Computed values

* tetragonal Re2K3OBr10 (#97): r2SCAN+rVV10 electron effective mass m* 12.00 m₀
* monoclinic ZnInLaTeSe2 (#6): AM05 electron effective mass m* 0.29 m₀
* amorphous 74.2SiO2-22.6Al2O3-3.1P2O5 (mol%): r2SCAN with HSE06's shift (remark: a learned potential made the glass) computed optical band gap Eg from the Tauc plot 6.451 eV, n (λ = 633 nm) 1.522
* rhombohedral RhNaF6 (#148): GGA-PBEsol transverse elastic wave velocity in the polycrystal 1.334 km/s, elastic Debye temperature θD 175.0 K
* monoclinic Cr2PdAg2S6 (#12): r²SCAN energy above the convex hull 52 meV/atom, E_coh 3.72 eV per atom, crystal density 4.57 g/cm3
* orthorhombic ZrSbAs (#58): r2SCAN+rVV10 volume 22.0 Å³ per atom
* CaSn2Sb (P4/mmm), -4.5% biaxial strain in the (001) plane, other dimensions held: r²SCAN average nearest-neighbor distance ⟨dNN⟩ 3.134 angstrom, shortest bond length from Ca to its first coordination sphere 3.134 angstrom, longest center-to-vertex distance in the Ca coordination polyhedron 3.350 angstrom
* monoclinic SnCs2SbH (#11): HSE computed minimum vertical gap between the valence and conduction bands 1.01 eV, computed electronic band gap Eg with SOC included 0.97 eV, computed smallest direct gap including spin–orbit coupling (SOC) 0.97 eV
* monoclinic ZrCs2I4Cl2 (#12): r2SCAN+rVV10 shifted to the HSE06 gap energy at which direct absorption first reaches 1 per micrometre 2.99 eV, computed absorption onset relative to the band gap 0.08 eV, energy at which direct absorption first reaches 10 per micrometre 3.04 eV, linear absorption coefficient (direct transitions, 589 nm) 0.00 per μm, photovoltaic efficiency limit of a 0.5 μm film from direct optical transitions 4.7 %
* tetragonal Sn2Cu4TiSc (#123): r²SCAN computed VBM–CBM gap 0.00 eV
* MgGa2Br4 (C2/m): r2SCAN+rVV10 energy above the convex hull 88 meV/atom, E_coh 2.98 eV per atom, crystal density 4.11 g/cm3
* monoclinic Ca2SiO4 (#15): r²SCAN volume 13.0 Å³ per atom; vs lab value: Ca2SiO4 (P21/c): volume 12.32 Å³/atom (diffraction)
* tetragonal AgZr2Sc2 (#139): SevenNet-0 (machine-learned potential) frequency of the lowest Γ-point optical mode (negative values denote imaginary frequencies) 61.74 cm^-1
* P63/mmc Zr(10-10) on Pmn21 Cu3AsS4(110): r2SCAN+rVV10 shortest film–substrate distance 2.48 angstrom, interface dipole Δ -1.05 eV
* monoclinic Rh2Ni3Fe (#12): r²SCAN shear elastic modulus 85.3 GPa, E 226 GPa, Poisson's ratio 0.33, crystal density 9.97 g/cm3, modulus of hydrostatic compression 216 GPa, universal elastic anisotropy index 0.42
* K2PrZr(PO4)3 (P213): HSE (remark: 4f levels left out) computed minimum vertical gap between the valence and conduction bands 6.44 eV